Simulation summary

With r2SCAN+rVV10, we obtain for C$_{14}$H$_{14}$MoO$_6$ in P$\bar{1}$, triclinic an effective mass of holes at 5° to the c-axis of 20 m0. Calculations on CdSnSbAs in R3m with HSE06 hybrid DFT yield a calculated SOC-corrected band gap of 0.00 eV. With PBEsol, with HSE06's band energies, we obtain for BaLiP in P$\bar{6}$m2, hexagonal a percentage of n-type resistivity due to acoustic-phonon scattering, rounded to the nearest 5% of 5 %, an electron transport lifetime τ$_{tr}$ of 19 fs, an electron mobility along the highest-mobility axis (full matrix elements) of 220 cm² V⁻¹ s⁻¹, a magnitude of the Seebeck coefficient at an electron concentration of 10¹⁸ cm⁻³ in that model of 320 μV/K, an electron density-of-states effective mass (HSE06) of 0.32 m0 and a μ$_n$ in the basal plane of a hexagonal, trigonal or tetragonal structure of 85 cm² V⁻¹ s⁻¹. With r2SCAN meta-GGA, we obtain for Pd2Pt6B in Fm-3m a DOS at the Fermi level of 1.21 per eV per atom. With r2SCAN+rVV10, we obtain for Cl$_2$SiY$_2$ in R$\bar{3}$m, rhombohedral an in-plane electron effective mass m*$_{ab}$ of 0.21 m0 and a c-axis electron effective mass of 8.1 m0. With r2SCAN+rVV10, we obtain for C15H15N5O2 in P-1 an avg. Bader vol. (C) of 10.4 Å3, an avg. Bader vol. (H) of 6.4 Å3, an avg. Bader vol. (O) of 15.6 Å3 and an avg. Bader vol. (N) of 11.2 Å3. Calculations on CsRbLi2SnSe4 in P2 with DFT (PBEsol) (remark: without LO-TO splitting) yield a highest optical phonon frequency at Γ of 363 cm^-1. Calculations on Pd$_5$RhTi$_6$ in Immm, orthorhombic with r2SCAN meta-GGA yield an elastic modulus c$_{11}$ of 213 GPa, an elastic modulus c$_{12}$ of 137 GPa, an elastic modulus c$_{13}$ of 152 GPa, an elastic modulus c$_{22}$ of 258 GPa, an elastic modulus c$_{23}$ of 142 GPa and an elastic modulus c$_{33}$ of 209 GPa. With r2SCAN meta-GGA, we obtain for BaF$_{12}$In$_4$ in Im$\bar{3}$m, cubic a number of electrons in occupied 2p states per F atom of 5.6 and a barycentre of the filled part of the F 2p band referenced to the Fermi energy of -6.98 eV. With r2SCAN meta-GGA, we obtain for NiRh5Ga4 in P4/mmm a formation enthalpy of -0.59 eV/atom. With r2SCAN+U and HSE06, we obtain for NiRhNbO6 in P42nm an electronic dielectric constant of 11.3, an ε$_{ionic}$ of 70.5, an optical index n of 3.35, a n$_{max}$ − n$_{min}$ of 0.142, a reflectivity below the band gap of 0.292 and an electronic dipole polarizability of 17.9 Å³ per formula unit. With r2SCAN+rVV10, we obtain for AsBi$_2$Te$_6$Tl$_3$ in C2/m, monoclinic an E above hull of 14 meV atom⁻¹, an E$_{coh}$ of 2.78 eV/atom, a crystal density of 7.81 g/cm³ and a ΔE$_f$ with SOC of -0.201 eV/atom. Calculations on PbCu2CdTe3Se in Cm with r2SCAN+rVV10 yield a modulus of rigidity (G) of 16 GPa and a Young's modulus of 44 GPa. Calculations on Co$_6$NiPd in Pm, monoclinic with DFT (PBEsol) yield a net magnetic moment μ of 1.37 Bohr magnetons per atom. Calculations on Cu$_4$Dy$_3$Sn$_4$ in Immm, orthorhombic with r2SCAN meta-GGA yield a number of electrons in occupied 5p states per Sn atom of 3.2 and a barycentre of the filled part of the Sn 5p band referenced to the Fermi energy of -2.78 eV. With r2SCAN meta-GGA, we obtain for Ga$_2$LaPd$_4$Y in P$\bar{6}$m2, hexagonal a number of electrons in occupied 4d states per Pd atom of 9.3, a barycentre of the filled part of the Pd 4d band referenced to the Fermi energy of -3.43 eV, a number of electrons in occupied 4s states per Ga atom of 1.2, a barycentre of the filled part of the Ga 4s band referenced to the Fermi energy of -6.80 eV, a number of electrons in occupied 4p states per Ga atom of 2.2 and a barycentre of the filled part of the Ga 4p band referenced to the Fermi energy of -2.90 eV. With r2SCAN+U, we obtain for NiMn2V3(PO4)6 in R3 an E above hull of 22 meV atom⁻¹ and a crystal density of 3.41 g/cm³. Calculations on LiZn(CO$_3$)(OH) in Pmn2$_1$, orthorhombic with r2SCAN meta-GGA yield a number of electrons in occupied 3d states per Zn atom of 9.9, an occupied Zn 3d band centre relative to the VBM of -4.05 eV, a number of electrons in occupied 1s states per H atom of 0.3, an occupied H 1s band centre relative to the VBM of -6.23 eV, a number of electrons in occupied 2p states per C atom of 1.4 and an occupied C 2p band centre relative to the VBM of -6.02 eV. Calculations on NiRuAs4 in P2/m with r2SCAN meta-GGA yield a volume dependence of the magnetic moment, ∂ln m/∂ln V of 3.78 and a bulk modulus of 126 GPa. Calculations on Ba$_2$CsF$_9$Zn$_2$ in R3m, rhombohedral with r2SCAN meta-GGA yield a hole effective mass in the ab plane of 5.6 m0. With r2SCAN and r2SCAN+rVV10, we obtain for Bi$_2$Se$_6$Sr$_3$ in R$\bar{3}$m, rhombohedral an ε(0) of 28.4. With r2SCAN meta-GGA, we obtain for Ba$_3$Rh$_7$Si$_2$ in R$\bar{3}$m, rhombohedral a number of electrons in occupied 5p states per Ba atom of 5.9, a barycentre of the filled part of the Ba 5p band referenced to the Fermi energy of -13.19 eV, a number of electrons in occupied 4d states per Rh atom of 8.6, a barycentre of the filled part of the Rh 4d band referenced to the Fermi energy of -2.16 eV, a number of electrons in occupied 3p states per Si atom of 2.6 and a barycentre of the filled part of the Si 3p band referenced to the Fermi energy of -4.17 eV. With r2SCAN meta-GGA, we obtain for AsGa$_2$Sr$_5$ in I4/mcm, tetragonal a DOS at the Fermi level of 0.42 per eV per atom. With r2SCAN meta-GGA, we obtain for Ca3ZnO4 in Pmn21 a conduction-band effective mass of 0.43 m0. Calculations on AsF$_7$Sr(1$\bar{1}$0) in P$\bar{1}$, triclinic (top layer F, then F and F, from the bulk band edges) with HSE06 hybrid DFT yield an E$_{vac}$ − E$_{VBM}$ of 10.82 eV. Calculations on Ag$_2$F(01$\bar{1}$1)/Te$_3$SeO$_8$(001) with r2SCAN+rVV10 with HSE06 band edges (remark: this method failed a lab check: a barrier's change between two metals on one substrate) yield a Schottky barrier height for electrons of 1.20 eV and a Schottky barrier height for holes of 2.72 eV. With MACE-MPA-0 (machine-learned potential), we obtain for Cl$_5$K$_2$Ti in P4/mmm, tetragonal a bulk modulus K of 15 GPa. Calculations on Ho at the Ba position in Ba$_2$GeO$_4$ in P2$_1$/c, monoclinic (lattice site 4e (0.04, -0.0, 0.3), growth environment where the defect forms most readily) with r2SCAN with HSE06 band edges yield a formation energy (E$_F$ = E$_g$/2) of 0.08 eV. With HSE06+BSE, we obtain for F$_6$ScTl in R$\bar{3}$, rhombohedral (pressure: 10 GPa) a lowest direct exciton binding energy of 1.304 eV, a first bright exciton energy E$_X$ of 5.193 eV and a refractive index at 589 nm including excitonic effects of 1.735. Calculations on cubic Br$_6$K$_2$Pt(111) (top layer KBr$_3$, then Pt, from the bulk band edges) with HSE06 hybrid DFT yield an E$_{vac}$ − E$_{CBM}$ of 4.93 eV. Calculations on F$_9$PdPt$_2$ in C2, monoclinic with r2SCAN and PBEsol+U yield a largest longitudinal piezoelectric stress constant of 0.49 C/m², a square of the maximum thickness-mode electromechanical coupling factor of 3.0 % and a highest transverse thin-film piezoelectric coefficient e$_{31}$,f of 1.71 C/m². With r2SCAN shifted to the HSE06 gap, we obtain for GeS in Fddd, orthorhombic a n$_∞$ of 3.70, an electronic dielectric constant of 13.7, a refractive index at a wavelength of 589 nm of 4.67, an optical birefringence (λ → ∞) of 0.902, a double refraction for 589 nm light of 2.234 and a direct absorption edge (α = 1 μm⁻¹) of 1.44 eV. As measured, GeS (Pnma) has a refractive index of 3.267 (at 589 nm) and an electronic permittivity of 14.8 (along c).